Computed values

With r²SCAN, we obtain for C6H14N8O4S2 (C2/c) a r2SCAN E_g w/o SOC of 3.67 eV.
With r²SCAN+U, we obtain for K2Ni(NO3)4 (Cc) a per-atom electron population of the occupied K(3p) states of 6.0, an occupied K 3p band centre relative to the VBM of -11.39 eV, a per-atom electron population of the occupied Ni(3d) states of 8.2, an occupied Ni 3d band centre relative to the VBM of -2.70 eV, a per-atom electron population of the occupied N(2p) states of 1.8 and an occupied N 2p band centre relative to the VBM of -7.99 eV.
Calculations on Co₂MoCrTi₄ (P4/mmm) with r²SCAN yield an enthalpy of formation of -0.21 eV atom⁻¹.
Calculations on Rb2PtCl6 (Fm-3m) with r²SCAN+rVV10 yield a phonon free energy at 50 K of 28 meV per atom, a phonon free energy at 100 K of 22 meV per atom, a phonon free energy at 200 K of -2 meV per atom, a phonon free energy at 298 K of -36 meV per atom, a phonon free energy at 600 K of -185 meV per atom and a phonon free energy at 1000 K of -442 meV per atom.
Calculations on V₂MnAgO₇ (C2) with r²SCAN+U yield a principal EFG component V_zz at the V site of 4.28 ×10²¹ V/m², a (V_xx − V_yy)/V_zz at the V site of 0.17, a magnitude of C_Q(V) of 5.38 MHz and a highest ν_NQR(V) of 1.15 MHz.
Calculations on BaYCuSe3 (Cmcm) with r²SCAN+rVV10 and r²SCAN yield an electron Fröhlich coupling constant of 1.49, a conduction-band polaron binding energy of 35 meV, an electron polaron mass of 0.77 mₑ, a hole Fröhlich coupling constant of 1.54, a hole polaron stabilization energy of 36 meV and an effective mass of the hole polaron of 0.78 mₑ.
Calculations on Ca3Pd2Sn4 (C2/m) with r²SCAN yield an enthalpy of formation of -0.73 eV atom⁻¹.
Calculations on YAuGa5 (P4/mmm) with r²SCAN yield a Fermi-level DOS including spin-orbit effects of 0.32 per eV per atom.
With r²SCAN, we obtain for TaTiSb (I4/mmm) a maximum local moment m_max of 0.59 μ_B, a spontaneous magnetization of 0.00 T, an abs(P(E_F)) of 0.00 % and a FM stabilisation energy against the most favourable competing order of -11 meV per magnetic atom.
Calculations on SbI5F6 (P-1) with r²SCAN+rVV10 yield an E_hull of 0.0 meV per atom, a cohesive energy (E_coh) of 2.73 eV atom⁻¹, a crystal density of 4.68 g cm⁻³ and a spin-orbit-corrected formation energy per atom of -1.444 eV atom⁻¹.
Calculations on Pd₃CoSc₄ (P4/mmm) with r²SCAN yield a Sc 3d partial density of states at the Fermi level per eV per Sc atom of 0.51, a Co 3d partial density of states at the Fermi level per eV per Co atom of 0.22 and a Pd 4d partial density of states at the Fermi level per eV per Pd atom of 0.17.
With r²SCANh, we obtain for BiTeI (P3m1) a theoretical smallest valence-to-conduction band separation at the same k-point of 2.03 eV. When BiTeI (P-3m1) is measured, the band gap is 0.38 eV.
With r²SCAN + spin-orbit coupling, we obtain for CeNaKF₆ (P-3) a SOC-induced valence-band spin splitting of 0.00 meV, a spin-splitting parameter α of the valence band of 0.00 eV Å, a spin-orbit-induced spin splitting in the conduction band of 0.00 meV and a spin-splitting coefficient α for conduction electrons of 0.00 eV Å.
Calculations on the (01-12) surface plane of RuCa₄O₆ (R-3c) (O termination above 2 Ca, from the bulk band edges) with r²SCAN yield a CBM depth below vacuum of 3.21 eV.
With r²SCAN, we obtain for SnTiO₄ (I-4m2) (remark: signs depend on the cell's orientation) a bare electronic contribution to r51 of 1.58 pm/V and a bare electronic contribution to r13 of 1.50 pm/V.
With rVV10, we obtain for a freestanding sheet of RhTeCl (C2/m) (3 layers) a VBM depth below vacuum of 5.37 eV.
With r²SCAN+U, we obtain for W₂MnYO₈ (P1) a C11 of 171 GPa, a C12 of 58.7 GPa, a C13 of 95.0 GPa, a C22 of 140 GPa, a C23 of 81.0 GPa and a C33 of 240 GPa.
Calculations on CeP₂ (P2₁/c) with BEEF-vdW (remark: doubtful: it includes the strain energy of another functional's geometry) yield an enthalpy of formation of -1.01 eV atom⁻¹.
Calculations on the (1 0 0) surface plane of NbTiAg₂Se₄ (Cm) (slab: large) with RPBE (remark: relaxed again to an a axis 15% longer than its try's) yield a DFT-RPBE adsorption energy E_ads of H of 0.26 eV, a RPBE adsorption energy of CO of -0.25 eV and a DFT-RPBE adsorption energy of atomic hydrogen minus that of CO of 0.52 eV.
With r²SCAN, we obtain for Ir₃Ru on top of HfO₂ (remark: a learned potential made the glass) a vacuum work function of the separated metal slab of 4.852 eV and an unrelaxed work of separation of 2.032 J/m2.
Calculations on GaSr₂SbO₆ (I4/m) with r²SCAN yield a cell parameter a of 5.535 angstrom, a c lattice constant of 7.961 angstrom, a crystal density of 6.300 g cm⁻³ and a mean distance to the closest neighbouring atom of 2.103 angstrom. Experiment gives it a = 5.54, c = 7.9 Å (B-site ordered tetragonal double perovskite, 300 K, laboratory powder XRD) and a density of 6.22 g/cm³ (tetragonal).
With r²SCAN, we obtain for SnGa₃Mg (Pmmn) a Ga 4s partial density of states at the Fermi level per eV per Ga atom of 0.11, a Ga 4p partial density of states at the Fermi level per eV per Ga atom of 0.29, a Sn 5s partial density of states at the Fermi level per eV per Sn atom of 0.097 and a Sn 5p partial density of states at the Fermi level per eV per Sn atom of 0.43.
Calculations on amorphous Al56Si44 oxynitride with 44% N with r²SCAN+rVV10 (remark: a learned potential made the glass; this method failed its lab check; its conductivities tend to be low) yield a κ_AF at 100 K of 0.510 W/(m K), a κ_AF at 150 K of 0.812 W/(m K), a κ_AF at 200 K of 1.04 W/(m K), a κ_AF at 250 K of 1.22 W/(m K), a κ_AF at 400 K of 1.51 W/(m K) and a κ_AF at 500 K of 1.61 W/(m K).
With r²SCAN+rVV10 with HSE06 band edges, we obtain for S on Cl's site in ICl3 (P21/c) (site 4e at 0.29 0.08 0.32, in equilibrium with the phases into which the crystal would decompose) a formation energy E_f of the defect with charge +1 for a Fermi level at the top of the valence band of 1.89 eV, a formation energy E_f of the defect with charge 0 for a Fermi level at the top of the valence band of 2.78 eV and a formation energy E_f of the defect with charge -1 for a Fermi level at the top of the valence band of 4.43 eV.
With r²SCAN, we obtain for NaSr3Be3(BO3)3F4 (R3m) a G of 31.8 GPa, a tensile modulus of 84.5 GPa, a Poisson's ratio σ of 0.33, a crystal density of 3.52 g cm⁻³, a bulk modulus of elasticity of 82.5 GPa and a universal elastic anisotropy index of 0.95.
With r²SCAN, we obtain for Pd5CuGe (C2/c) a d_NN(Cu–Cu) of 2.40 angstrom and a nearest-neighbour bond length d(Pd–Ge) of 2.41 angstrom.
Calculations on Pd₆GeSb (P4/mmm) with r²SCAN yield a Bader volume averaged over Pd sites of 15.6 Å3, a Bader volume averaged over Ge sites of 13.8 Å3 and a Bader volume averaged over Sb sites of 17.1 Å3.
With r²SCAN+rVV10, we obtain for K₆Br₅F (C2/m) an electron effective mass for density of states calculations of 0.41 mₑ, an effective density of states at the conduction band edge at 300 K of 6.5e+18 per cm³, an energy separation to the next conduction band of 1.99 eV, a m_h* of 3.9 mₑ, a density of states effective mass of holes of 5.1 mₑ and a hole effective density of states (Nv) at 300 K of 2.9e+20 per cm³.
With r²SCAN, we obtain for NiHoGe (Pnma) (temperature: 1200, phases: crystal) a volume of the crystal at 1200 K from ab initio molecular dynamics of 18.22 Å³/atom.
Calculations on Hf₂Ba₃O₅S₂ (I4/mmm) with r²SCAN yield a hole effective mass in the ab plane of 0.71 mₑ and a hole effective mass along the c axis of 31 mₑ.
Calculations on Cs₄B₂O₅ (Cm) with r²SCAN shifted to the HSE06 gap yield a direct absorption onset at α = 1 μm⁻¹ of 4.80 eV, a theoretical onset–gap separation (E_onset − E_gap) of 0.76 eV, a direct absorption onset at α = 10 μm⁻¹ of 5.93 eV, a direct absorption coefficient at 589 nm of 0.00 per μm and an ideal solar cell efficiency for a 0.5 μm thick absorber with direct absorption only of 0.0 %.
Calculations on Ti₄InTe₈ (R-3m) with r²SCAN+rVV10 yield a Bader volume averaged over In sites of 23.9 Å3, a Bader volume averaged over Ti sites of 11.2 Å3 and a Bader volume averaged over Te sites of 39.5 Å3.